According to r2SCAN+DMFT at 600 K with a fixed double counting, paramagnetic, Sc3HfFe2Co2Sn4 in Pm, no. 6 (double counting: fixed, bands: r2scan, kelvin: 600) has a paramagnetic DMFT band gap of 0.0 eV, a largest screened local moment along one axis from paramagnetic DMFT of 1.23 μB and a largest equal-time local moment along one axis in DMFT of 2.10 μB.

At the r2SCAN+DMFT at 600 K with a fixed double counting, paramagnetic level, Heusler Co2FeGa shows a paramagnetic DMFT band gap of 0.0 eV, a largest equal-time local moment along one axis in DMFT of 2.82 μB and a largest screened local moment along one axis from paramagnetic DMFT of 2.60 μB. Experiment gives it a band gap of 0 eV (metallic, no gap).

At the PBEsol+DMFT at 600 K with a fixed double counting, paramagnetic level, CrRu in P63/mmc, no. 194 shows a paramagnetic DMFT band gap of 0.0 eV, a DMFT mass enhancement of 1.22, a DMFT electronic specific heat coefficient per formula unit of 5.2 mJ/(mol K²), an instantaneous local moment from dynamical mean-field theory of 1.947 μB and a local magnetic moment at long times in dynamical mean-field theory of 0.18 μB.

According to PBEsol+DMFT at 600 K with a fixed double counting, paramagnetic, TiW7 in Im-3m has a paramagnetic DMFT band gap of 0.0 eV, a DMFT mass enhancement of 1.01, a DMFT electronic specific heat coefficient per formula unit of 6.1 mJ/(mol K²), a largest equal-time local moment along one axis in DMFT of 1.58 μB and a largest screened local moment along one axis from paramagnetic DMFT of 0.03 μB.

According to PBEsol+DMFT at 600 K with a fixed double counting, paramagnetic, MnCo in P4/mmm (double counting: fixed, bands: pbesol, kelvin: 600) has a paramagnetic DMFT band gap of 0.0 eV, a local magnetic moment at long times in dynamical mean-field theory of 2.49 μB and a largest equal-time local moment along one axis in DMFT of 3.02 μB.

At the PBEsol+DMFT at 600 K with a fixed double counting, paramagnetic level, CoPd7Ga4 in Pm, no. 6 (double counting: fixed, bands: pbesol, kelvin: 600) shows a paramagnetic DMFT band gap of 0.0 eV, a DMFT mass enhancement of 1.72, a DMFT electronic specific heat coefficient per formula unit of 17.8 mJ/(mol K²), a largest screened local moment along one axis from paramagnetic DMFT of 0.87 μB and a largest equal-time local moment along one axis in DMFT of 1.61 μB.